With HSE06, we obtain for Ti2CS MAX phase a C33 of 400 GPa, a C44 of 175 GPa and a C66 of 127 GPa.

With PBEsol, we obtain for ScRuC2 [P4/nmm, No. 129] (using the ScFeC2 cell parameters) a C33 of 620.4 GPa, a C44 of 73.52 GPa, a ν (Hill average) of 0.380, a polycrystalline longitudinal sound velocity of 8.396 km/s, a S-wave velocity of the polycrystalline material of 3.697 km/s and a Debye temperature from elastic constants of 578.6 K.

Calculations on gamma-CuI [F-43m, No. 216] with PBE yield a C33 of 50.8 GPa, a C44 of 21.7 GPa and a C66 of 21.7 GPa. Experiment gives it a C44 of 18.2 GPa (sphalerite).

With PBEsol, we obtain for LaAg2BiO2Se2 [P4mm, No. 99] a C33 of 91.37 GPa, a C44 of 25.25 GPa, a ν (Hill average) of 0.322, a polycrystalline longitudinal sound velocity of 3.816 km/s, a S-wave velocity of the polycrystalline material of 1.954 km/s and a Debye temperature from elastic constants of 244.8 K.

With rVV10, we obtain for γ′-Ni3Al [Pm-3m] a C33 of 244 GPa, a C44 of 130 GPa and a C66 of 130 GPa. Measurements on it find a C44 of 125 GPa (quoted from Yoo).

With PBEsol, we obtain for Rb4Na2PAs [P-6m2, No. 187] a C33 of 19.47 GPa, a C44 of 9.73 GPa, a ν (Hill average) of 0.251, a polycrystalline longitudinal sound velocity of 3.011 km/s, a S-wave velocity of the polycrystalline material of 1.737 km/s and a Debye temperature from elastic constants of 177.2 K.

With r2SCANh, we obtain for MnSiO3 clinopyroxene a C33 of 120 GPa, a C44 of 57.8 GPa and a C66 of 55.7 GPa.

With PBEsol, we obtain for Mg3Sc4Al [P4/mmm, No. 123] a C33 of 68.44 GPa, a C44 of 67.38 GPa, a ν (Hill average) of 0.261, a polycrystalline longitudinal sound velocity of 6.117 km/s, a S-wave velocity of the polycrystalline material of 3.479 km/s and a Debye temperature from elastic constants of 413.6 K.

Calculations on Ga3Al2P2Sb3 [R3m] with PBEsol yield a C33 of 126.1 GPa, a C44 of 30.86 GPa, a ν (Hill average) of 0.265, a HV (empirical estimate) of 5.180 GPa, a polycrystalline longitudinal sound velocity of 4.857 km/s and a S-wave velocity of the polycrystalline material of 2.746 km/s.

Calculations on RbCaF3 [Pm-3m, No. 221] with rev-vdW-DF2 yield a C33 of 114 GPa, a C44 of 20.7 GPa and a C66 of 20.7 GPa.

Calculations on FeOCl [Pmmn, No. 59] with PBE+D3 (remark: D3 may have made this false) yield a C33 of 25.7 GPa, a C44 of 9.4 GPa and a C66 of 45.7 GPa.

Calculations on Lu4SnC2Sb [P-6m2, No. 187] with HSE06 yield a C33 of 196.5 GPa, a C44 of 61.83 GPa, a ν (Hill average) of 0.226, a polycrystalline longitudinal sound velocity of 4.270 km/s, a S-wave velocity of the polycrystalline material of 2.540 km/s and a Debye temperature from elastic constants of 305.4 K.